{"formula": "monoclinic lithium palladium oxide Li2PdO3(131)", "sg": "C2/m", "xc": "r²SCAN", "surface energy [J m-2]": 1.30}
{"formula": "zinc-blende SnC", "sg": "F-43m", "xc": "HSE06", "theoretical largest E_g near the Fermi energy [eV]": 1.443, "theoretical highest occupied to lowest unoccupied eigenvalue gap [eV]": 1.443}
{"formula": "Hg2PCl2", "sg": "C2/m", "xc": "r2SCAN+rVV10", "dn_avg/dP [10⁻³ per GPa]": 3.59, "max. stress optical coefficient (SOC) [per TPa]": 55.5, "maximum M_2 (longitudinal acoustic mode) [10⁻¹⁵ s³/kg]": 11.35, "highest value of the Brillouin figure n⁷p²/(ρv) [10⁻⁹ m² s/kg]": 144.6}
{"formula": "orthorhombic magnesium nickel silicide Mg4Ni5Si3", "sg": "Amm2", "xc": "r²SCAN", "volumetric mass density [g/cc]": 5.01, "energy relative to the most stable decomposition products [meV per atom]": 22, "cohesion energy [eV atom⁻¹]": 4.10, "DOS(E_F) [per eV per atom]": 0.45}
{"formula": "tetragonal gallium aluminum nitride GaAlN2", "sg": "P-4m2", "xc": "PET-OMAD-S (machine-learned potential)", "bulk elastic modulus [GPa]": 187}
{"formula": "orthorhombic potassium tungsten phosphide K2WP2", "sg": "Ibam", "xc": "r2SCAN+rVV10", "E_f [eV atom⁻¹]": -0.47}
{"formula": "CaSc2O4", "sg": "Cmcm", "measured": "CaSc2O4 (Pnma): density 3.89 g/cm³", "xc": "r²SCAN", "volumetric mass density [g/cc]": 3.89, "energy relative to the most stable decomposition products [meV per atom]": 16, "cohesion energy [eV atom⁻¹]": 6.75}
{"formula": "CsCl-type LaCd", "measured": "volume 29.66 Å³/atom (diffraction)", "xc": "PET-OMAD-S (machine-learned potential)", "cell volume per atom [Å3/atom]": 29.0}
{"formula": "tetragonal intermetallic RuCu2Al3", "sg": "P4/mmm", "xc": "LDA", "E_f [eV atom⁻¹]": -0.42}
{"formula": "orthorhombic sodium iron oxide Na5FeO4", "sg": "Pmmn", "xc": "r²SCAN", "E_f [eV atom⁻¹]": -1.58}
{"formula": "LiLaSiS4", "sg": "I-4", "xc": "r2SCAN+rVV10", "E_f [eV atom⁻¹]": -1.60}
{"formula": "monoclinic sodium beryllium iodide Na2BeI4", "sg": "P21", "xc": "r2SCAN+rVV10", "volumetric mass density [g/cc]": 4.07, "energy relative to the most stable decomposition products [meV per atom]": 38, "cohesion energy [eV atom⁻¹]": 2.79}